crystal	symmetry	case	method	result	lab value
CsTc₂P₂	I4/mmm	-	DFT (PBE)	average volume per atom 23.0 Å³ per atom	-
BaTiS3	C2221	-	DFT (r2SCAN)	mass density 4.01 g/cm3; cohesive energy 5.05 eV per atom	-
BaSrCa₂Sn₂	P4mm	-	r2SCAN+rVV10	conduction-band density of states effective mass 0.35 m_0; smallest principal value of the conduction-band effective mass tensor 0.23 m_0; heaviest principal electron mass 0.48 m_0; splitting between the lowest and next conduction bands at the conduction band minimum 0.58 eV; DOS effective mass md* for holes 1.75 m_0; mh* along the lightest direction 0.62 m_0	-
Mn4Se3S	P-6m2	transition: Néel	r2SCAN+rVV10 fit to orders, Monte Carlo	Néel point from a spin-model fit to magnetic orders 547 K	-
Cs₂Hg₃Te₂O₁₀	C2/m	-	DFT (r2SCAN)	mass density 6.36 g/cm3; ΔE vs. competing phases 57 meV atom⁻¹; cohesive energy 3.09 eV per atom	-
B2 YZn	-	-	PET-OMAD-S (machine-learned potential)	longitudinal sound speed in the polycrystalline material 4.122 km/s; polycrystalline transverse sound velocity 2.272 km/s; ΘD (elastic) 269.8 K	Debye temperature = 306.8 K (single crystal, from elastic constants, single-crystal elastic constants)
CaRuB₄	Cmmm	-	DFT (r2SCAN)	ΔEf -0.44 eV per atom	-
ferric fluoride	P2₁	-	r2SCAN+U	mass density 3.82 g/cm3; ΔE vs. competing phases 40 meV atom⁻¹	FeF3 (R-3c): density = 3.52 g/cm³ (293 K)
aluminium arsenide	-	under uniaxial strain of +4.5% in the [001] direction	SevenNet-0 (machine-learned potential)	average volume per atom 23.9 Å³ per atom	unstrained AlAs (F-43m): volume = 22.67 Å³/atom (diffraction)
ordered MgS₀.₅Se₀.₅	Pmn2₁	-	DFT (PBEsol)	ε(0) 7.1	-
cubic sodium monosulfide	-	-	PBE+D3	electron band mass 0.29 m_0	-
Mn₂(BF₄)F₃	C2	-	hybrid DFT (HSE06)	maximum magnetic moment on an individual atom 4.12 μ_B; magnetization 0.00 T; energy by which FM order is favored over the best competing order -19 meV per magnetic atom	-
Cs2LiInBi2	Ibam	-	r2SCAN+rVV10	bulk modulus 17 GPa	-
KCaP	P4/nmm	-	DFT (PBE)	average volume per atom 31.7 Å³ per atom	-
AgCuF₄	P2₁/c	-	r2SCAN+rVV10	maximum magnetic moment on an individual atom 1.01 μ_B; magnetization 0.33 T; magnitude of the spin polarization at the Fermi level 100 %; energy by which FM order is favored over the best competing order 16 meV per magnetic atom	-
Sr₂Mn₂BiAs₃	Pmmn	-	DFT (r2SCAN)	average volume per atom 25.0 Å³ per atom	-